We ran r2SCAN+rVV10 on C12H14CuO7P2 (C2/c) and found that its density is 1.91 g/cm³.
When Cs3Mn2H9 (P63/mmc) is calculated with r²SCAN, the shear modulus is 6.6 GPa, the Young's modulus is 16.9 GPa, the Poisson ratio is 0.28, the density is 3.13 g/cm³, the hydrostatic bulk modulus is 12.6 GPa and the universal anisotropy index is 0.17.
We ran r²SCAN on the (001) surface of Na4Pd2O (P4/nmm) and found that its surface energy is 0.36 J/m2.
We ran LDA on SrAg6Si2 (P4/mmm) (on the lattice of CaAg6Si2) and found that its density of states within about 0.2 eV of the Fermi level is 0.283 states/eV per atom.
When V4Fe3Ru (P4/mmm) is calculated with r²SCAN, the bulk modulus is 158 GPa.
We ran r²SCAN on Rh2 Si3 Zr3 (Cmcm) and found that its plasma frequency is 3.00 eV, its rms Fermi velocity is 2.97 ×10⁵ m/s, its resistivity times mean free path is 18.2 ×10⁻¹⁶ Ω m², its lowest plasma frequency is 2.94 eV, its highest plasma frequency is 3.06 eV and its resistivity times mean free path along best axis is 16.7 ×10⁻¹⁶ Ω m².
When Mg1 O4 Si1 Zn1 (R-3) is calculated with r2SCAN+U, scaled to measurement, the energy of Mn²⁺'s emission from r2SCAN+U is 2.48 eV.
We ran r2SCAN+rVV10 on Cs2 Te5 Th2 (Cmce) and found that its shear modulus is 14 GPa and its Young's modulus is 35 GPa.
When As1 O6 Sb1 Sr1 (P312) is calculated with r²SCAN, the elastic constant (C11) is 264 GPa, the elastic constant (C12) is 116 GPa, the elastic constant (C13) is 55.5 GPa, the elastic constant (C33) is 127 GPa, the elastic constant (C44) is 44.4 GPa and the elastic constant (C15) is 19.1 GPa.
When nitrogen substituting for oxygen (site 3 of 3) in In1 Li1 Mg1 O3 (Imm2) (1/15 substitution) is calculated with TM, the theoretical gap between filled and empty levels is 0.974 eV.
We ran r2SCAN+rVV10 on Ag1 Au1 Se4 Sn2 (Fmm2) and found that its interband ε2 (0.5 eV) is 3.1, its interband ε2 (0.75 eV) is 3.0, its interband ε2 (1 eV) is 4.5, its interband ε2 (1.25 eV) is 6.6, its interband ε2 (1.5 eV) is 5.0 and its interband ε2 (2 eV) is 4.4.
We ran PBEsol on TaTiN2 (P-62m) (remark: without LO-TO splitting) and found that its highest zone-center phonon is 656 cm-1.
We ran r²SCAN on Mn1 Pd1 Se4 Ti1 (Cm) and found that its magnetic moment is 0.53 μB/atom.
We ran HSE06 on Ag2 Pt1 Sc1 (P4/mmm) and found that its elastic Debye temperature is 191.4 K.
We ran r²SCAN on B4 Ta3 W1 (Pm) and found that its electrons per atom (filled shells, Ta 5d) is 4.0, its band centre from the Fermi level (filled shells, Ta 5d) is -3.84 eV, its electrons per atom (filled shells, W 5d) is 4.9, its band centre from the Fermi level (filled shells, W 5d) is -3.92 eV, its electrons per atom (filled shells, B 2p) is 2.5 and its band centre from the Fermi level (filled shells, B 2p) is -5.32 eV.
When Be1 O1 Ti3(010) (Cmcm) is calculated with r²SCAN, the work function is 3.79 eV.
When CB electrons in C1 Hf2 N4 (P-3m1) is calculated with HSE06 + SOC, the Seebeck coefficient at 600 K (doping 1e+18 per cm³) is -656 μV/K, the Seebeck coefficient at 600 K (doping 1e+19 per cm³) is -457 μV/K, the Seebeck coefficient at 600 K (doping 1e+20 per cm³) is -262 μV/K and the Seebeck coefficient at 600 K (doping 1e+21 per cm³) is -84 μV/K.
When Au2 Ca8 Rh1 (C2/m) is calculated with r²SCAN, the shear modulus is 9.9 GPa, the Young's modulus is 26.2 GPa, the Poisson ratio is 0.32, the density is 3.77 g/cm³, the hydrostatic bulk modulus is 23.0 GPa and the universal anisotropy index is 1.8.
We ran r2SCAN+rVV10 on SrS(100) with a MgRh2O4(100) overlayer and found that its work of separation is 1.77 J/m², its shortest distance across is 2.29 Å and its interface dipole is 1.79 eV.
When a silicon antisite on the beryllium site in Be2 Ge1 P4 Si1 (I-4) (2a site (0, 0, 0), most favorable growth conditions for the defect) is calculated with r2SCAN with HSE06 band edges (remark: further charges may be stable), the formation energy with Fermi level in mid gap is 0.56 eV.
When Ag1 Al1 Ga2 La1 (I-4m2) is calculated with r²SCAN, the formation energy is -0.57 eV/atom.
When scandium substituting for yttrium in In3 Ni1 Rh2 Y3 (P31m) (1/9 substitution) is calculated with r²SCAN, the substitution energy is 0.26 eV.
We ran PBEsol on H1 N1 Sr1 (Cmcm) (remark: doubtful) and found that its static dielectric constant is 12.7.
We ran r²SCAN on Ba8 In2 Pd1 (C2/m) and found that its resistivity times mean free path along worst axis is 412 ×10⁻¹⁶ Ω m².
When stibiocolumbite (NbSbO4) is calculated with LDA, the volume is 13.0 Å³/atom. In experiments on it, the volume is 13.47 Å³/atom (diffraction).
We ran r²SCAN on monoclinic Nb6C5 and found that its rms displacement along one axis at 298 K (Nb) is 0.050 Å and its rms displacement along one axis at 298 K (C) is 0.059 Å.
When Cu3 O4 Y1 (Pm-3n) is calculated with r2SCAN+U, the magnetisation is 0.26 T and the spin polarisation at Fermi level is -100 %.
When SrBiF7 (P21/m) is calculated with r²SCAN, the nearest neighbours (Bi–F) is 2.02 Å and the nearest neighbours (Sr–F) is 2.47 Å.
We ran r2SCAN+U on Mn1 O6 Sn2 (P4_2/mnm) and found that its density is 6.43 g/cm³ and its energy above competing phases is 40 meV/atom.
When NiAuBi3 (P21/m) is calculated with r2SCAN+rVV10, the unscreened plasma energy of free electrons is 4.42 eV, the least unscreened plasma energy over polarisations is 3.89 eV, the lowest plasmon is 13.53 eV, the plasmonic quality −ε1/ε2 at 633 nm is 0.20, the sunlight absorbed by an opaque piece is 35 % and the daylight through a 10 nm film is 17 %.
When carbon monoxide (CO) (Pnma) is calculated with PBEsol+D3(BJ), the electron effective mass is 1.60 m_e.
When barium tetraborate (BaB4O7) (Pmn2_1) is calculated with r²SCAN, the elastic constant (C44) is 114 GPa, the elastic constant (C55) is 142 GPa and the elastic constant (C66) is 146 GPa.